Simulation summary

MoN (I41md), no spin by r²SCAN => volumetric mass density 9.08 g/cm^3, cohesive energy (E_coh) 5.65 eV atom⁻¹, density of states at the Fermi level 0.393 per eV per atom; vs observed: MoN (hexagonal): density 9.2 g/cm³ (298 K)
rhombohedral Pd2AuTe3Se3 (R3, #146) by r²SCAN+rVV10 => solar absorptance αs (flat surface) 23 %, −ε′/ε″ (633 nm) 1.23, power reflection coefficient at 633 nm 80 %, luminous transmittance in daylight (10 nm film) 20 %, reflectance difference between polarizations at 633 nm 4 points, mean interband contribution to Im ε between 800 and 2500 nm 59.5
cubic Mn4B6O13 (I-43m, #217), double counting: following, kelvin: 600 by PBEsol+DMFT at 600 K => minimum of the magnetic-ion character at the VBM and at the CBM (DMFT, 0 if gapless or if the gap is set by a wide band) 0.0 %, average long-lived magnetic moment of the Mn atoms from DMFT 4.8 μ_B
orthorhombic ordered Sr0.5Ca0.5CoN (Pmmm, #47) by r²SCAN => volumetric mass density 4.68 g/cm^3, cohesive energy (E_coh) 4.45 eV atom⁻¹
monoclinic ordered K1.5Na0.5AuAs (P21/m, #11), gap: HSE06, wavelength: 1550, thickness: 500 by r²SCAN+rVV10 with independent particles and HSE06's gap, where absorption reaches 1 per μm => photon energy at α = 1 × 10⁴ cm⁻¹ 1.75 eV
B2 thallium chloride by r²SCAN+rVV10 => electron Fröhlich coupling constant α 2.13, electron Fröhlich polaron binding energy E_pol 46.1 meV, hole Fröhlich coupling constant α 2.84, binding energy of the large hole polaron 62.0 meV, total (electronic + ionic) dielectric constant used for polaron modeling 39.2, average LO phonon energy 21 meV
orthorhombic Li3CrN2 (Ibam, #72) by r²SCAN => net magnetic moment μ 0.00 μB per atom
trigonal BeZn2S3 (P3m1, #156), (10-10) biaxial strain, ε = +3% by PET-OMat-S+D3(BJ) (machine-learned potential) => mean phonon thermal conductivity κph at a temperature of 300 K 15.46 W m-1 K-1, phonon thermal conductivity perpendicular to the c-axis at room temperature 16.48 W m-1 K-1, lattice contribution to the c-axis thermal conductivity at room temperature 13.40 W m-1 K-1, isotropic average of the lattice thermal conductivity tensor at room temperature in the absence of isotopic disorder 16.34 W m-1 K-1
Mg4H5F3 (Imm2) by PBE+D3(BJ) => electron effective mass m* 0.53 m_e
tetragonal Sc2BiO4Br (P4/mmm, #123) by GGA-PBEsol => bulk modulus K 102 GPa
cubic SmNi4Cd (F-43m, #216) by GGA-PBEsol => volumetric mass density 9.75 g/cm^3, density of states at the Fermi level 0.72 per eV per atom
triclinic Rb4ZnO3 (P-1, #2) by r²SCAN+rVV10 => cell volume per atom 21.8 Å³ per atom
trigonal Zr2NbCN2 (P3m1, #156) by PET-OMAD-S (machine-learned potential) => heat of formation -1.49 eV atom⁻¹
tetragonal LuSb2O4Cl (P4212, #90), non-spin-polarized by r²SCAN => volumetric mass density 6.60 g/cm^3, cohesive energy (E_coh) 4.96 eV atom⁻¹
orthorhombic Ca3Au4Zn2Ga5 (Immm, #71) by GGA-PBEsol => average linear CTE at room temperature from full quasi-harmonic PBEsol calculations 20.5 ppm/°C, magnitude ratio of negative to positive mode contributions to the CTE at room temperature (PBEsol) 0.0 %, mismatch in average coefficient of linear thermal expansion (CLTE) at room temperature against a reference of 21 × 10⁻⁶/K (PBEsol) 2.9 ppm/°C
tetragonal BaCoO2 (I-42d, #122) by r²SCAN => cell volume per atom 15.3 Å³ per atom; vs observed: BaCoO2 (P3121): volume 16.62 Å³/atom (diffraction)